DFT results

compound  space group  system  method  remark  result  experiment
NaAgMnTe2  Fdd2  transition: Néel  r2SCAN linear response  -  mean-field Néel temperature by linear response 256 K; Curie-Weiss temperature by linear response -248 K; magnon bandwidth by linear response 28 meV; magnon speed by linear response 12.9 km/s  -
ZnSiN2  R3m  (11-20)-plane biaxial strain: +4.5%, cell clamped out of plane  DFT (PBEsol)  -  energy relative to the unstrained cell 48.78 meV/atom; mean in-plane stress, positive in tension 15.27 GPa  -
InAuCuSn  P3m1  -  r2SCAN meta-GGA  -  density of states within about 0.2 eV of the Fermi level 0.314 states/eV per atom; mean Fermi velocity 11.04 10⁵ m/s  -
AgO  P2/m  -  r2SCAN meta-GGA  -  largest atomic moment 0.21 μB; magnetisation 0.04 T; size of the spin polarisation at Fermi level 6 %; lead of parallel spins over the best other order 9 meV per magnetic atom  -
HgZn2S3  Cmc21  -  r2SCAN+rVV10  -  volume 21 Å³ per atom  -
AlYO3  P3m1  -  PET-OMAD-S (machine-learned potential)  -  shear modulus (Hill average) 31.34 GPa; Young's modulus (Hill average) 83.23 GPa; elastic constant C11 261.4 GPa; elastic constant C12 128.1 GPa; elastic constant C13 65.28 GPa; elastic constant C33 44.74 GPa  -
Li2ZnSiS4  I-4  -  r2SCAN+rVV10  -  energy of formation -1.2 eV per atom  -
AlScIn2N4  I-4m2  -  TPSS  -  mean electron mass 0.15 electron masses  -
marcasite-type FeSe2  -  -  DFT (PBE)  -  volume 17 Å³ per atom  volume = 16.61 Å³/atom (diffraction)
MnNi8Sb  I41/a  -  DFT (PBE)  -  volume 12 Å³ per atom  -
Sb2O3  R3m  -  r2SCAN+D4  -  density 4.43 g/cm³  Sb2O3 (valentinite, Pccn): density = 5.76 g/cm³
Rb4PtGe4  I-4  -  DFT (PBE)  -  calculated band gap 0.1 eV  -
TaAu2  P6/mmm  element: Au  PBEsol, harmonic  -  lowest optical phonon at Γ (negative if imaginary) by PBEsol 47 cm⁻¹; highest phonon at Γ without the LO shift by PBEsol 179 cm⁻¹; lowest phonon among the waves that double the cell (negative if imaginary) by PBEsol 42 cm⁻¹; most imaginary phonon (negative, or 0 if there is none) by PBEsol 0 cm⁻¹; top of the phonon spectrum by PBEsol 191 cm⁻¹; mean phonon frequency by PBEsol 120 cm⁻¹  -
LuCuSb2  P4/nmm  -  r2SCAN meta-GGA  -  volume 22 Å³ per atom  -
GeC  R-3m  biaxial ε∥ = -1.2%, (0001) plane  PBEsol on HSE06 bands + SOC  doubtful  electron mobility at 300 K (normal to the strained plane) 704.5 cm²/(V s); hole mobility at 300 K (mean over directions) 555.4 cm²/(V s); hole mobility at 300 K (in the strained plane, on average) 780.5 cm²/(V s); hole mobility at 300 K (normal to the strained plane) 105.2 cm²/(V s)  -
galena (PbS)  Fm-3m  -  DFT (PBE)  -  shear modulus (Hill average) 30.34 GPa; Young's modulus (Hill average) 76.46 GPa; elastic constant C11 125.7 GPa; elastic constant C12 16.86 GPa; elastic constant C44 20.08 GPa; highest zone-centre vibration of the computed cell 107.9 cm⁻¹  shear modulus = 32.6 GPa (galena), Young's modulus = 84 GPa (cubic, polycrystal, 293 K, isotropic average from single-crystal data), C11 = 127 GPa (rock salt, 300 K), C12 = 29.8 GPa (cubic), C44 = 25 GPa (galena, single crystal, 298 K)